Computed values

| crystal | symmetry | method | result | experiment |
|---|---|---|---|---|
| B<sub>2</sub>S<sub>4</sub>Sr | #97 | HSE06 | calculated minimum direct band gap 3.69 eV | - |
| BGaO<sub>4</sub>Sr | #56 | HSE06 | calculated minimum direct band gap 5.74 eV | - |
| garnet-type F<sub>12</sub>Li<sub>3</sub>Na<sub>3</sub>Sc<sub>2</sub> | - | HSE06 | calculated minimum direct band gap 9.51 eV | - |
| KLiTe | #129 | HSE06 | calculated minimum direct band gap 3.28 eV; calculated band gap in the presence of spin-orbit coupling 3.01 eV | - |
| K4OI2 | I4/mmm | HSE06 | calculated minimum direct band gap 2.53 eV | - |
| CsGaH<sub>3</sub> | #12 | r²SCAN | calculated minimum direct band gap 3.74 eV | - |
| LiS<sub>2</sub>Sb | #33 | HSE06 | calculated minimum direct band gap 1.25 eV | - |
| kesterite Cu<sub>2</sub>GeS<sub>4</sub>Zn | #82 | HSE06 | calculated minimum direct band gap 1.95 eV | band gap 2.25 eV (single crystal, spectroscopic ellipsometry at room temperature) |
| NaS<sub>2</sub>Y | #166 | HSEsol | calculated minimum direct band gap 4.06 eV; ρ<sub>calc</sub> 3.31 g/cm3; energy relative to the most stable decomposition products -139 meV/atom | - |
| AlBe<sub>4</sub>PS<sub>4</sub> | #44 | PBE | calculated minimum direct band gap 1.62 eV | - |
| Cl<sub>3</sub>Li<sub>4</sub>NbS<sub>2</sub> | #160 | HSE06+D3 | calculated minimum direct band gap 1.85 eV; ρ<sub>calc</sub> 3.26 g/cm3; energy relative to the most stable decomposition products 31 meV/atom | - |
| BCl<sub>3</sub>H<sub>4</sub>Li<sub>4</sub> | #159 | HSE06 | calculated minimum direct band gap 7.68 eV | - |
| CsGdS<sub>2</sub> | #194 | PBE | calculated minimum direct band gap 2.00 eV | - |
| Li2MnO2 | P-3m1 | r²SCAN | calculated minimum direct band gap 2.96 eV | - |
| AgK<sub>2</sub>O<sub>2</sub>Rb | #58 | HSE06 | calculated minimum direct band gap 3.00 eV; ρ<sub>calc</sub> 3.51 g/cm3 | - |
| BaBiNa | #189 | HSE06 | calculated minimum direct band gap 0.90 eV; calculated band gap in the presence of spin-orbit coupling 0.45 eV | - |